At the r²SCAN+rVV10 level, orthorhombic ordered LiI0.5Br0.5 (space group Pna2_1) shows a hydrostatic piezoelectric coefficient d_h of 0.1 pC/N, a lowest principal piezoelectric d coefficient (E ∥ polar axis) of -9.0 pC/N, a highest piezoelectric charge constant in shear of 23.9 pC/N and a maximum thickness-shear mode (TSM) coupling k² of 9.0 %.
According to WC, hexagonal AuScGe (space group P6_3mc) has a volume of 18 A^3/atom. Experiment gives it a volume of 18.34 Å³/atom (diffraction).
At the LDA level, BaCuPbO4 (space group I4mm) (+1.5% biaxial strain in the (100) plane) shows a calculated band gap E_g of 0.0 eV.
At the GGA-PBEsol level, K2O3(ClO4) (space group Pmn21) (remark: the magnetic order is undecided) shows a site magnetic moment (max.) of 0.28 μ_B, a saturation magnetization of 0.00 T and a min(E_non-FM) − E_FM of 0.0 meV per magnetic atom.
According to GGA-PBEsol, tetragonal PtRuZrSi2 (space group I-4m2) has a unit cell dimension a of 3.936 Å, a c-axis lattice parameter of 9.915 Å, a density of 9.590 g/cm^3 and a nearest-neighbor distance averaged over all atoms of 2.471 Å.
At the r²SCAN level, Ca4U2O9 (space group P-3c1) shows a density of 5.81 g/cm^3, an energy above the lowest-energy combination of other phases of 20 meV per atom and a crystal binding energy relative to isolated atoms of 6.44 eV per atom.
At the GGA-PBE level, UZn3P3 (space group P63/mmc) shows a volume of 19 A^3/atom.
According to GGA-PBE, trigonal CaSi2Ge2 (space group P-3m1) (fixed CaAl2Ge2 cell) has a density of states N(E) averaged over approximately E_F ± 0.2 eV of 0.307 states/eV per atom.
According to GGA-PBEsol, D022 tantalum trialuminide (at 9 GPa) has a calculated band gap E_g of 0.0 eV. Experimentally, TaAl3 (I4/mmm) at ambient pressure has a band gap of 0 eV (metallic, no gap).
According to r²SCAN+D4, Lu(OH)3 (space group P6322) has a formation enthalpy of -2.0 eV per atom.
According to GGA-PBEsol, fluorite-type Ga2Pt (ε_biax = -3% in the (110) plane) has a resistivity ρ at 300 K of 12 μΩ·cm. As measured, unstrained Ga2Pt (Fm-3m) has a resistivity of 19.05 μΩ cm (single crystal, 293 K, four-probe).
According to GGA-PBEsol, tetragonal Mo2Ta (space group I4/mmm) has a resistivity ρ at 300 K of 4 μΩ·cm.
At the r²SCAN level, rhombohedral RuMgLaBaO6 (space group R3) shows a calculated smallest direct gap of 1.28 eV.
At the DD-r²SCANH with spin-orbit coupling level, rhombohedral Mg2CuSbS4 (space group R3m) shows a DD-r2SCANH minimum direct gap minus fundamental gap of 0.00 eV.
According to r²SCAN, orthorhombic ScYS3 (space group Pnma) has a density of 3.59 g/cm^3, an energy above the lowest-energy combination of other phases of 11 meV per atom and a crystal binding energy relative to isolated atoms of 5.70 eV per atom. Experiment gives ScYS3 (orthorhombic, Pna21) a density of 3.63 g/cm³ (single crystal, X-ray density).
According to r²SCAN, cubic Al2CuRh (space group Fm-3m) has an elastic tensor component C44 of 109.1 GPa, an unscreened plasma energy averaged over polarisation directions of 7.478 eV, an orientationally averaged ρλ figure of merit of 8.201 10⁻¹⁶ Ω m² and a VRH Poisson's ratio of 0.344.
According to HSE, monoclinic CdBa2O2Br2 (space group C2/m) has a calculated smallest direct gap of 4.92 eV.
At the HSE level, monoclinic AlMg4NaP4 (space group C2/m) shows a calculated band gap E_g of 1.5 eV.
At the r²SCAN level, ZrNbNi4Si4 (space group P4/mmm) shows a density of 6.70 g/cm^3, an energy above the lowest-energy combination of other phases of 35 meV per atom, a crystal binding energy relative to isolated atoms of 5.65 eV per atom and a density of states at the Fermi level of 0.63 per eV per atom.
According to r²SCAN, Hg3IrF6 (space group P-31m) has a lowest of the three principal plasma energies of 1.03 eV, a solar absorptance of a flat surface of 39 %, a negative of the ratio of the real to the imaginary part of the permittivity at 633 nm of 3.92, an optical reflectivity at a wavelength of 633 nm of 64 % and a ΔR between polarizations at 633 nm of 81 points.
At the r²SCAN level, tetragonal SnTh2 (space group I4/mcm) shows a net magnetization of 0.0 μB/atom.
According to r²SCAN, Sc2FeRu5B2 (space group P4/mbm) has a formation enthalpy of -0.5 eV per atom.
At the rev-vdW-DF2 level, SeI2 (space group P42/mnm) shows a volume of 41 A^3/atom.
According to PBEsol+DMFT at 600 K with a fixed double counting, paramagnetic, triclinic NbCoCl6 (space group P1) (double counting: fixed, kelvin: 600) has a largest long-lived local moment of the paramagnet along a single axis from dynamical mean-field theory of 2.6 μ_B and a largest equal-time local moment ⟨m_z²⟩^(1/2) from dynamical mean-field theory (DMFT) of 2.62 μ_B.
According to r²SCAN+rVV10, trigonal RhAgP2Se6 (space group P-31c) has a density of 5.37 g/cm^3, an energy above the lowest-energy combination of other phases of 34 meV per atom and a crystal binding energy relative to isolated atoms of 3.49 eV per atom.
According to LDA, β-Sn (space group I41/amd) (at 8 GPa) has a density of states N(E) averaged over approximately E_F ± 0.2 eV of 0.414 states/eV per atom and a mean magnitude of the group velocity on the Fermi surface of 13.74 10⁵ m/s.
According to GGA-PBE, rhombohedral Cs2O (caesium oxide) (space group R-3m) (uniaxial strain ∥ [1-100]: +3%, transverse dimensions constant) (remark: doubtful) has a mean electronic dielectric constant ε_∞ of 4.539 and a zero-frequency electronic refractive index (directional average) of 2.130.
At the r²SCAN with independent particles and HSE06's gap, where absorption reaches 1 per μm level, rhombohedral HgSrS2 (space group R-3m) (remark: by direct transitions alone, 0.64 eV above the indirect gap) shows a threshold energy hν for an absorption coefficient of 1 per micron of 3.81 eV.
At the GGA-PBEsol level, cubic AuLi2Ge (space group F-43m) shows a volume of 15 A^3/atom. In experiments on it, the volume is 14.68 Å³/atom (diffraction).
At the SevenNet-0 (machine-learned potential) level, hexagonal CdNiTi (space group P-62m) (remark: doubtful: it relaxed to a cell whose proportions differ from the given one's by over 8%) shows a lowest optical-branch frequency at the BZ center (negative for an imaginary mode) of -34.79 1/cm.
At the r²SCAN level, cubic ZrTlRbCl6 (space group F-43m) (window: 120 400) shows a highest Γ-point phonon frequency without LO–TO splitting of 331 1/cm.
According to r²SCAN+rVV10, cubic WSBr (space group F-43m) has a density of 7.99 g/cm^3, an energy above the lowest-energy combination of other phases of 22 meV per atom and a crystal binding energy relative to isolated atoms of 5.03 eV per atom.